{"formula": "BaZnSnAs", "sg": "I4/mmm", "xc": "r2SCAN+rVV10", "magnetization M [Bohr magnetons per atom]": 0.00}
{"formula": "TaMoN2", "sg": "P-3m1", "xc": "MACE-MPA-0 (machine-learned potential)", "C44 [GPa]": 154.6, "νH": 0.305, "polycrystalline longitudinal elastic wave velocity vl [km/s]": 7.172, "vt (polycrystal) [km/s]": 3.801, "elastic Debye temperature θD [K]": 577.5}
{"formula": "Y6Bi2SbTe3", "sg": "C2/m", "xc": "r2SCAN+rVV10", "unsigned quadrupole coupling constant (QCC) of Sb [MHz]": 20.5, "highest nuclear quadrupole resonance frequency of antimony [MHz]": 6.12}
{"formula": "TeO3", "sg": "R-3c", "xc": "PBEsol", "bulk modulus [GPa]": 99}
{"formula": "CsK2AgO2", "sg": "I4/mmm", "xc": "r2SCAN+rVV10", "E above hull [meV atom⁻¹]": 15, "cohesive energy Ec [eV per atom]": 3.00, "mass per unit volume [g/cm^3]": 4.19}
{"formula": "Ca3Pt4Si4", "sg": "Immm", "xc": "r2SCAN", "DOS at EF [per eV per atom]": 0.38}
{"formula": "ZrAgGaAl", "sg": "Pmmm", "xc": "r2SCAN", "DOS at EF [per eV per atom]": 0.33}
{"formula": "WSi2", "sg": "Pnma", "case": "-1.6% (001) biaxial strain", "xc": "PBEsol", "volume per atom [Å³/atom]": 13.7, "experiment": "unstrained WSi2 (I4/mmm): volume = 13.48 Å³/atom (diffraction)"}
{"formula": "ordered Si0.5Ge0.125Sn0.375", "sg": "Cmm2", "case": "+1.5% (001) biaxial strain", "xc": "r2SCAN", "volume per atom [Å³/atom]": 26.0}
{"formula": "CsPuSe2", "sg": "R-3m", "xc": "r2SCAN+rVV10", "Pu-site μ_spin magnitude (incl. SOC) [μB]": 4.66, "total spin magnetization with SOC [μB per formula unit]": 4.85}
{"formula": "K2TeCl6", "sg": "P21/c", "xc": "r2SCAN+rVV10", "rms displacement of Cl along the a axis at 298 K [Å]": 0.208, "rms displacement u_rms of Cl along [010] at T = 298 K [Å]": 0.203, "rms displacement of Cl along c at 298 K [Å]": 0.192}
{"formula": "zinc blende AlAs", "case": "hydrogen interstitial neighboring arsenic-site carbon", "xc": "r2SCAN", "(0/-2) charge transition level above the VBM [eV]": 1.41}